First-principles data

When InAl3PAs3 in Pmm2 is calculated with GFN1-xTB (tight binding), the volume is 22.8 Å³ per atom.
When C10H14N8O5 in Pmmn is calculated with r2SCAN+rVV10, the minimum hydrogen–oxygen bond distance d$_{min}$ is 0.97 Å, the minimum hydrogen–nitrogen bond distance d$_{min}$ is 1.03 Å, the minimum carbon–hydrogen bond distance d$_{min}$ is 1.09 Å, the minimum carbon–oxygen bond distance d$_{min}$ is 1.23 Å and the minimum carbon–nitrogen bond distance d$_{min}$ is 1.35 Å.
We ran DFT-r2SCAN on AcPaMoO6 in Pc and found that its number of electrons in occupied 5f states per Pa atom is 1.5, its barycentre of the filled part of the Pa 5f band referenced to the valence band edge E$_v$ is -3.68 eV, its number of electrons in occupied 4d states per Mo atom is 3.8, its barycentre of the filled part of the Mo 4d band referenced to the valence band edge E$_v$ is -3.73 eV, its number of electrons in occupied 2p states per O atom is 4.7 and its barycentre of the filled part of the O 2p band referenced to the valence band edge E$_v$ is -4.15 eV.
We ran r2SCAN+U on orthorhombic Co$_7$O$_2$(AsO$_6$)(AsO$_4$) in Imma and found that its mean phonon frequency ⟨ω⟩ for Co atoms is 208 cm^-1, its mean phonon frequency ⟨ω⟩ for As atoms is 318 cm^-1 and its mean phonon frequency ⟨ω⟩ for O atoms is 459 cm^-1.
When tetragonal Ga$_4$SnSb$_2$Se in I-42m is calculated with HSE06 + SOC, the intrinsic σ/τ at 300 K is 8.1e-06 ×10¹⁸ per Ω m s, the intrinsic σ/τ at 600 K is 0.0092 ×10¹⁸ per Ω m s and the intrinsic σ/τ at 900 K is 0.14 ×10¹⁸ per Ω m s.
When monoclinic V$_2$Se$_5$ in P2$_1$/m is calculated with rVV10, the density of states within about 0.4 eV of the Fermi energy is 0.494 states/eV per atom, the spin polarization near E$_F$ is 48.73 % and the maximum local spin moment is 1.158 μ_B.
We ran DFT-PBEsol on tetragonal Sc$_4$TaNbCo$_6$ in I4/mmm and found that its bulk modulus B is 140 GPa.
We ran r2SCAN+rVV10 and r2SCAN on orthorhombic Ag$_3$VSe$_2$S$_2$ in Cmm2 (remark: signs depend on the cell's orientation) and found that its piezoelectric strain constant d15 is 18.4 pC/N, its piezoelectric strain constant d24 is -18.3 pC/N, its piezoelectric strain constant d31 is 7.4 pC/N, its piezoelectric strain constant d32 is -6.3 pC/N and its piezoelectric strain constant d33 is 0.1 pC/N.
We ran DFT-r2SCAN on hexagonal Sc$_6$RuIn$_2$ in P-62m and found that its number of electrons in occupied 5p states per In atom is 2.8 and its In 5p-band center vs. E$_F$ (occupied states) is -1.84 eV.
When CdZnTe$_2$(100) [P-4m2] [zincblende (110)]/SnTe(110) [Fm-3m] is calculated with r2SCAN+rVV10, the ideal work of separation is 0.621 J/m², the shortest interatomic distance across the interface is 2.88 Å and the interfacial dipole is 0.175 eV.
We ran r2SCAN+rVV10 on triclinic C$_{14}$H$_{11}$BrClNO in P-1 and found that its minimum hydrogen–oxygen bond distance d$_{min}$ is 1.03 Å, its minimum carbon–hydrogen bond distance d$_{min}$ is 1.08 Å, its minimum carbon–nitrogen bond distance d$_{min}$ is 1.29 Å, its minimum carbon–oxygen bond distance d$_{min}$ is 1.32 Å, its smallest carbon–carbon separation d$_{min}$ is 1.38 Å and its minimum carbon–chlorine bond distance d$_{min}$ is 1.74 Å.
When CsK2AlO3 in C2/m is calculated with r2SCAN shifted to the HSE06 gap, the static refractive index n(0) is 1.67, the electronic part of the relative permittivity (ε$_{el}$) is 2.80, the index of refraction n for 589 nm light is 1.70, the Δn (long-wavelength limit) is 0.006, the optical birefringence at 589 nm is 0.007 and the Abbe number is 41.
When conduction-band electrons in triclinic C$_{14}$H$_{16}$N$_2$O$_8$Zn in P-1 is calculated with HSE06 + SOC, the Seebeck coefficient α for a doping density of 1e+18/cm³ at 600 K is -676 uV/K, the Seebeck coefficient α for a doping density of 1e+19/cm³ at 600 K is -478 uV/K, the Seebeck coefficient α for a doping density of 1e+20/cm³ at 600 K is -280 uV/K and the Seebeck coefficient α for a doping density of 1e+21/cm³ at 600 K is -84 uV/K.
When CO2 in P42/mnm (at 6 GPa) is calculated with DFT (LDA), the volume is 10.1 Å³ per atom. In experiments on CO2 (Pa-3) at ambient pressure, the volume is 14.82 Å³/atom (150 K, diffraction).
We ran r2SCAN+U on triclinic MgAl$_2$VO$_6$ in P1 (absolute temperature 300 K) and found that its lattice thermal conductivity (k$_L$) is 13 W/m·K, its lattice thermal conductivity κ$_l$ in the absence of isotopic disorder is 13 W/m·K, its lattice thermal conductivity at a grain size of 100 nm is 8.2 W/m·K, its thermal diffusivity due to phonons is 4.2 mm²/s, its isochoric heat capacity Cv is 3.10 MJ/(m³ K) and its heat-capacity-weighted phonon–phonon linewidth in per cent of frequency is 1.4.
When AgMo/a-HfSiO$_4$ is calculated with r2SCAN with HSE06 band edges (remark: a learned potential made the glass; doubtful), the E$_F$ − E$_v$ at the interface is 4.75 eV.
We ran r2SCAN+rVV10 on tetragonal Na$_4$NpO$_5$ in I4/m and found that its net magnetic moment μ is 0.00 μB per atom.
We ran DFT-r2SCAN on Ti2AlC in R-3m and found that its plasma frequency ω$_p$ is 3.7 eV, its rms Fermi velocity is 0.50 ×10⁶ m/s, its D(E$_F$) including both spins is 0.30 per eV per atom, its electron–phonon mass-enhancement parameter λ is 0.19, its λ$_{tr}$ is 0.21 and its phonon energy at which the cumulative transport electron-phonon coupling reaches half its total is 32 meV.
We ran r2SCAN+U on Sr2NiIrO6 in P21/c and found that its modulus of rigidity (G) is 62 GPa and its Young's modulus is 163 GPa.
When orthorhombic HCoO$_2$ in Cmc2$_1$ is calculated with vdW-DF-cx, the volume is 7.7 Å³ per atom. Experimentally, HCoO2 (P63/mmc) has a volume of 7.77 Å³/atom (diffraction).
When LiPH2Se2 in C2/m is calculated with r2SCAN+rVV10, the computed E$_g$ is 1.82 eV.
When orthorhombic InAlTe$_3$ in Cmc2$_1$ is calculated with BEEF-vdW, the softest optical mode frequency at q = 0 (negative if unstable) is 15.34 cm^-1.
When tetragonal Mg$_2$SnSiN$_4$ in I-42m (at 2 GPa) is calculated with PET-OMat-S (machine-learned potential), the volume is 12.2 Å³ per atom.
We ran r2SCAN+rVV10 on glassy Ti$_{0.49}$Ge$_{0.34}$Al$_{0.17}$O$_x$ (remark: a learned potential made the glass) and found that its dielectric constant (electronic part) is 3.96 and its static dielectric constant is 14.2.
When BaCu2Bi2 in P4/nmm is calculated with r2SCAN+rVV10, the unscreened plasma energy of the conduction electrons is 4.37 eV, the minimum Drude plasma frequency over polarization directions is 2.25 eV, the lowest plasmon energy is 11.45 eV, the α$_s$ (opaque sample) is 48 %, the daylight transmission at 10 nm thickness is 26 % and the hyperbolic window width is 0.06 eV.
We ran DFT-r2SCAN on orthorhombic BaCa$_2$Au$_3$ in Cmmm and found that its modulus of rigidity (G) is 18.7 GPa, its Young's modulus is 49.6 GPa, its Poisson's ratio σ is 0.32, its calculated density is 8.56 g/cm^3, its B is 46.6 GPa and its universal anisotropic index is 0.02.
When antisite indium on the magnesium sublattice (In$_\text{Mg}$) in tetragonal AgMg$_2$InSe$_4$ in I-42m is calculated with r2SCAN+rVV10 with HSE06 band edges (remark: further charges may be stable), the number of unpaired electrons per defect of charge +1 is 0.00 and the number of unpaired electrons per defect of charge 0 is 1.
When monoclinic Tl$_2$SrV$_3$F$_{12}$ in C2/m is calculated with DFT-HSE06, the max abs(m) in V atomic spheres is 1.89 μ_B.
We ran r2SCAN+rVV10 on orthorhombic BaMn$_2$Se$_3$ in Cmcm and found that its CBM effective mass is 0.82 m_e.
We ran r2SCAN + SOC on hole transport in tetragonal Sr$_3$BN$_3$ in P4/mmm (remark: The undoped crystal's own electrons and holes change the coefficient by 10 μV/K or more up to 10¹⁸ per cm³ at 900 K, and the second set's often at heavier doping and lower temperature too. Those values hang on the gap, and on giving electrons and holes the same relaxation time. r2SCAN usually makes a gap too narrow. HSE06 gives these bands a gap of 1.30 eV) and found that its Seebeck coefficient α for a doping density of 1e+18/cm³ at 300 K is 562 uV/K, its Seebeck coefficient α for a doping density of 1e+19/cm³ at 300 K is 365 uV/K, its Seebeck coefficient α for a doping density of 1e+20/cm³ at 300 K is 183 uV/K and its Seebeck coefficient α for a doping density of 1e+21/cm³ at 300 K is 41 uV/K.
We ran DFT-HSE06 on Na6TeO6 in P21/c and found that its computed E$_g$ is 3.81 eV.
We ran DFT-r2SCAN on tetragonal Sr$_2$Rh$_3$CuGa$_4$ in P-4m2 and found that its unscreened plasma energy of the conduction electrons is 4.35 eV, its minimum Drude plasma frequency over polarization directions is 3.18 eV, its lowest plasmon energy is 12.74 eV, its quasi-static Q$_{LSPR}$ (−ε$_1$/ε$_2$) at 633 nm is 0.57, its α$_s$ (opaque sample) is 34 % and its daylight transmission at 10 nm thickness is 33 %.